Within r²SCAN, D03 Fe3Al is found to have a ΔHf of -0.14 eV/atom. When it is measured, the formation enthalpy is -78 kJ/mol (assessed experimental data). KCdSb in P4/nmm was studied in r²SCAN, where its ΔHf equals -0.53 eV/atom. ScMgPt in Pnma was studied in r²SCAN, where its ΔHf equals -0.95 eV/atom. K14Co8O23 in Cm was studied in r2SCAN+U, where its ΔHf equals -1.36 eV/atom. Co3CuN in Pm-3m was studied in GGA-PBE, where its ΔHf equals 0.05 eV/atom. Li6Ba2Cd in P4/mmm was studied in r²SCAN, where its ΔHf equals -0.05 eV/atom. Within r²SCAN, CaZn2Sb2 in P-3m1 is found to have a ΔHf of -0.56 eV/atom. CrMoN2 in P3m1 (m/n superlattice, m = 2, n = 2) was studied in vdW-DF (remark: doubtful: it includes the strain energy of another functional's geometry), where its ΔHf equals -0.53 eV/atom. Within r2SCAN+U, Cr2NbO6 in P21 is found to have a ΔHf of -2.52 eV/atom. ErMoB3 in P21/m was studied in GGA-PBE, where its ΔHf equals -0.58 eV/atom. CoB in P213 was studied in GGA-PBE, where its ΔHf equals -0.12 eV/atom. TlNbF3 in Pm-3m was studied in r²SCAN, where its ΔHf equals -2.17 eV/atom. Ti2ReO6 in P42/mnm was studied in r²SCAN, where its ΔHf equals -2.66 eV/atom. Within r²SCAN, Y5Pt3 in P4/ncc is found to have a ΔHf of -1.09 eV/atom. Tl3BiSe3 in R3m was studied in r²SCAN, where its ΔHf equals -0.43 eV/atom. Within r2SCAN+rVV10, TlSi2BTe6 in P1 is found to have a ΔHf of -0.06 eV/atom. Within r²SCAN, La2Pt2Sn in Cmmm is found to have a ΔHf of -1.17 eV/atom. Within r²SCAN, RaLaMn2O5 in Pmc21 is found to have a ΔHf of -2.68 eV/atom. Within LDA, TaAl5 in P6322 is found to have a ΔHf of -0.17 eV/atom. Within HSE06, KBrF4 in I4/mcm is found to have a ΔHf of -1.64 eV/atom. As measured, it has a formation enthalpy of -967.4 kJ/mol (quoted from Shagalov's 2010 dissertation). MgC2O4 in P21/c was studied in r²SCAN, where its ΔHf equals -1.78 eV/atom. Measurements on MgC2O4 (phase not stated) find a formation enthalpy of -1269 kJ/mol (298 K). Cr4Pt3Ge in I4/mmm was studied in GGA-PBE, where its ΔHf equals -0.27 eV/atom. Within r2SCAN+rVV10, SrPdTl2 in Cmcm is found to have a ΔHf of -0.50 eV/atom. FeCrF6 in R-3 was studied in HSE06, where its ΔHf equals -2.87 eV/atom. Ba2Be2SnO6 in R-3m was studied in HSE06, where its ΔHf equals -2.53 eV/atom. Cd2ZnTe3 in C2 was studied in r2SCAN+rVV10, where its ΔHf equals -0.52 eV/atom. Within r²SCAN, C15 YFe2 in Fd-3m is found to have a ΔHf of 0.04 eV/atom. Ag2S in Cmcm was studied in r²SCAN, where its ΔHf equals -0.12 eV/atom. In the lab, Ag2S (acanthite, P21/c) shows a formation enthalpy of -32 kJ/mol (298.15 K). Within r²SCAN, SrPb4(PO4)3(OH) in P63 is found to have a ΔHf of -2.19 eV/atom. KCoVO4 in R-3 was studied in r2SCAN+U+rVV10, where its ΔHf equals -2.09 eV/atom. Within r2SCAN+rVV10, Rb4ICl3 in Im-3m is found to have a ΔHf of -2.09 eV/atom. Bi3O2SBr3 in P4mm was studied in r2SCAN+rVV10, where its ΔHf equals -1.02 eV/atom.